DFT results

MgZn5O6 [P31m] by DD-RSH-CAM => calculated lowest direct bandgap 4.592 eV
trigonal SnAl2Ga3La3O14 [P321] by r2SCAN => formation energy from the elements -2.9 eV/atom
trigonal silver aluminium sulfide [P3m1], +1.5% biaxial strain in the (0001) plane by GLLB-SC => calculated VBM–CBM gap 3.3 eV [observed: unstrained AgAlS2 (I-42d): band gap 3.13 eV (single crystal, room-temperature gap)]
orthorhombic AlTb2Ge3 [Pnma] by r2SCAN => volumetric mass density 7.37 g/cm³, decomposition energy (negative if stable) 3 meV atom⁻¹, DOS at the Fermi level 0.36 per eV per atom